Computed values

Ga2Mn6Sn4Tm [P6/mmm, no. 191] was studied in r2SCAN meta-GGA (remark: 4f moments left out), where its d ln μ/d ln V of the magnetic moment μ equals 0.96 and its bulk modulus of elasticity equals 66.5 GPa.
Within r2SCAN meta-GGA, FePd5Te [P4/mmm] is found to have a d ln μ/d ln V of the magnetic moment μ of 0.29 and a bulk modulus of elasticity of 146 GPa.
Within r2SCAN meta-GGA, Cu4Sc5Ti [P4/mmm, no. 123] is found to have a d ln μ/d ln V of the magnetic moment μ of 1.55 and a bulk modulus of elasticity of 87.2 GPa.
As measured, Fe3P (I-4) has a bulk modulus of 162.4 GPa (tetragonal schreibersite-type, 300 K, single-crystal and powder XRD in diamond anvil cell). schreibersite (triiron phosphide) was studied in r2SCAN meta-GGA, where its d ln μ/d ln V of the magnetic moment μ equals 0.83 and its bulk modulus of elasticity equals 176 GPa.
Within r2SCAN meta-GGA, NiPd2 [C2/m] is found to have a d ln μ/d ln V of the magnetic moment μ of 0.50 and a bulk modulus of elasticity of 173 GPa.
Within r2SCAN+U, calcium ferrate(IV) [R-3c, no. 167] is found to have a d ln μ/d ln V of the magnetic moment μ of 0.23 and a bulk modulus of elasticity of 172 GPa.
Within r2SCAN meta-GGA, AgCa4Sr3 [P4/mmm, no. 123] is found to have a d ln μ/d ln V of the magnetic moment μ of 1.97 and a bulk modulus of elasticity of 17.2 GPa.
Within r2SCAN meta-GGA, GeRu3V2 [Cmmm, no. 65] is found to have a d ln μ/d ln V of the magnetic moment μ of 2.09 and a bulk modulus of elasticity of 254 GPa.
Within r2SCAN meta-GGA, RhV [Cmmm, no. 65] is found to have a d ln μ/d ln V of the magnetic moment μ of 12.1 and a bulk modulus of elasticity of 223 GPa.
Ti4VZn5 [Pmmm, no. 47] was studied in r2SCAN meta-GGA, where its d ln μ/d ln V of the magnetic moment μ equals 1.38 and its bulk modulus of elasticity equals 115 GPa.
Within r2SCAN meta-GGA, YbFe4Sb12 [Im-3] is found to have a d ln μ/d ln V of the magnetic moment μ of 3.86 and a bulk modulus of elasticity of 73.4 GPa.
FePt5 [P4/mmm, no. 123] was studied in r2SCAN meta-GGA, where its d ln μ/d ln V of the magnetic moment μ equals 1.82 and its bulk modulus of elasticity equals 248 GPa.